DFT results

compound; space group; system; expt.; method; remark; result
Hf7 O16 Zr1; P1̄, #2; point defect Hfᵢ; -; r²SCAN with HSE06 band edges; further charges may be stable; "unpaired electron count at charge +4 0.00; unpaired electron count at charge +3 1; unpaired electron count at charge +2 0.00; unpaired electron count at charge +1 1; unpaired electron count at charge 0 0.00"
stannite Cu₂CdGeSe₄; I4̄2m, #121; point defect Rh_Cd, 1-in-5 replacement; -; AM05; doubtful: it includes the strain energy of another functional's geometry; energy of substitution 1.70 eV
rhombohedral LaAlO3; R-3c; -; volume = 10.85 Å³/atom (diffraction); HSE; -; cell volume per atom 10.8 Å³/atom
Cu1 O6 P2; C2/c, #15; -; -; r²SCAN; -; energy separation to the next valence band of the same spin 0.09 eV
(011̄1)-oriented C1 N2 O2 Yb2 surface; P3̄m1, #164; terminated by O over N, from the bulk band edges; -; HSE; -; valence band maximum below the vacuum level 6.56 eV
Ca1 Hf1 N2; R3̄m, #166; -; -; r²SCAN; -; "hull distance 0.0 meV atom⁻¹; energy of cohesion 6.32 eV/atom; mass per unit volume 7.88 g/cm³; DFT+SOC formation energy -1.816 eV/atom"
O3 Rh2; Pbcn, #60; point defect Ho_Rh, in the growth limit that most favours this defect; -; r²SCAN with HSE06 band edges; -; "defect formation energy ΔH_D,q (q = +1, E_F = E_V) 1.41 eV; defect formation energy ΔH_D,q (q = 0, E_F = E_V) 1.30 eV"
O21 S6 Sb2; P1̄, #2; point defect V_O, 2i, frac. coords. 0.38 0.09 0.09, growth conditions minimizing the defect's E_form; -; r²SCAN+rVV10 with HSE06 band edges; further charges may be stable; "defect formation energy ΔH_D,q (q = +1, E_F = E_V) -0.26 eV; defect formation energy ΔH_D,q (q = 0, E_F = E_V) 0.84 eV"
Bi2 Ce1 O4 Se1; P4/mmm, #123; -; -; r²SCAN+rVV10; -; B_0 111 GPa
Ag2 La1 Y1; P4/mmm, #123; -; -; r²SCAN; -; B_0 63 GPa
Ga1 In1 N2; Pna2₁, #33; carriers: electrons; -; HSE06 with spin-orbit coupling where it matters, over all directions; -; m_e* 0.15 mₑ
As2 Cr1 Zr1; P3̄m1, #164; -; -; r²SCAN; -; product of resistivity and electron mean free path along the least favourable axis 57.4 ×10⁻¹⁶ Ω m²
B1 K3 S3; P2₁/c, #14; -; -; r²SCAN+SOC; -; "valence-band spin splitting 0.00 meV; k-linear spin-splitting coefficient of the valence band 0.00 eV Å; conduction-band spin splitting 0.00 meV; spin-splitting parameter α of the conduction band 0.00 eV Å"
Cr1 Ni6 Sn1; P4/mmm, #123; -; -; r²SCAN; -; B_0 191 GPa
Ca1 O1 S1 Zn1; Cmc2₁, #36; -; -; r²SCAN; -; "principal EFG component V_zz at the S site -4.31 ×10²¹ V/m²; EFG asymmetry parameter η at the S site 0.61; S NQCC (absolute value) 7.23 MHz; frequency of the uppermost S NQR line 3.83 MHz"
Ba₂CmTiO₆; Fm3̄m, #225; -; -; r²SCAN; -; "size of the spin moment μ_S per curium atom with spin-orbit interaction included 5.45 Bohr magnetons; total spin mag. moment incl. SO coupling 5.82 μB per formula unit"
WC-type VN; -; -; -; r²SCAN; -; "interband contribution to ε_2 at 0.5 eV 12; interband contribution to ε_2 at 0.75 eV 10; interband contribution to ε_2 at 1 eV 11; interband contribution to ε_2 at 1.25 eV 12; interband contribution to ε_2 at 1.5 eV 15; interband contribution to ε_2 at 2 eV 18"
Li1 Mn1 Ni1 O6 Ru1; R3, #146; -; -; r²SCAN+U; -; "mass per unit volume 5.39 g/cm³; energy relative to the most stable decomposition products 23 meV atom⁻¹"
cubic TiC(100) on a hexagonal YInO₃(101̄0) substrate; -; -; -; r²SCAN+rVV10; this method failed a lab check: work of separation; work of separation 1.09 J/m^2
CaSc3Al8; R3m; -; -; r²SCAN; -; "unscreened free-carrier plasma energy ħω_p 3.58 eV; minimum unscreened plasma energy over polarizations 3.32 eV; lowest plasmon excitation energy 14.58 eV; absorptance averaged over the solar spectrum in the opaque limit 40 %; daylight transmittance of a 10 nm film 16 %; spectral width of the indefinite-permittivity range 0.00 eV"
Ge1 Hf1 S1; P4/nmm, #129; -; -; Ziman's formula (on r²SCAN's electron-phonon coupling, with PBEsol's spin-orbit correction); -; phonon-limited TCR at 300 K (r2SCAN, including any SOC correction) 0.375 % per K
Ac1 C1 I1 N2; P2₁/m, #11; -; -; r²SCAN shifted to the HSE06 gap; -; "long-wavelength limit of the optical refractive index n_∞ 2.19; ε_inf 4.80; refractive index n (λ = 589 nm) 2.26; Δn(λ → ∞) 0.435; birefringence (λ = 589 nm) 0.488; Abbe coefficient 23"
Tl2MnVF6; Fm-3m; -; -; r²SCAN+U; -; magnetic moment 0.20 μB/atom
Ag2 Ge1 Mg1 S4; I4̄, #82; -; -; r²SCAN+rVV10; -; "mass per unit volume 4.15 g/cm³; energy relative to the most stable decomposition products 18 meV atom⁻¹; energy of cohesion 3.70 eV/atom"
BaMg4Ge3; P4/mmm; -; -; r²SCAN; -; "shear modulus μ 44.8 GPa; Young modulus 104 GPa; negative ratio of transverse to axial strain 0.16; mass per unit volume 4.01 g/cm³; B 51.6 GPa; universal anisotropy factor A_U 0.04"
Cu2 In1 Zr2; P4₂/mnm, #136; paired Cu-on-In and In-on-Cu antisites, charge: 0; -; r²SCAN; -; antisite pair formation energy (nearby sites) 1.69 eV
majindeite (Mg₂Mo₃O₈); -; -; -; HSE06+SOC; -; "undoped a-axis Seebeck coefficient at 900 K -270 μV/K; c-axis Seebeck coefficient α_c (undoped, T = 900 K) -153 μV/K"
Al1 Mn1 Ti1; Amm2, #38; -; -; r²SCAN; -; "elastic constant C44 96.5 GPa; elastic constant C55 69.1 GPa; elastic constant C66 71.8 GPa"
Pnma PdSi(101) on Fddd TiSi2(001), fit 2; -; -; -; r²SCAN+rVV10; -; "work of separation 3.09 J/m^2; d_min (film–substrate) 2.33 angstrom; work function difference (PdSi minus TiSi₂) 1.23 eV"
(001)-oriented Ag2 Mg10 Y1 surface; Fmmm, #69; terminated by 2 Mg over 2 Mg and 2 Mg and, on the other side, terminated by 2 Mg over 2 Mg and YAg₂; -; r²SCAN; -; "average surface energy 0.89 J/m^2; average of the principal surface stresses (mean of both faces, tension positive) 0.3 N/m"
(111)-oriented Ca3 In1 N3 surface; Cmcm, #63; terminated by Ca over CaN, from the bulk band edges; -; HSE; -; valence band maximum below the vacuum level 3.14 eV
Mg5RhAu2In2; P4/mbm; -; -; r²SCAN; -; "R(450 nm) 70 %; R(550 nm) 75 %; R(633 nm) 75 %; R(650 nm) 75 %"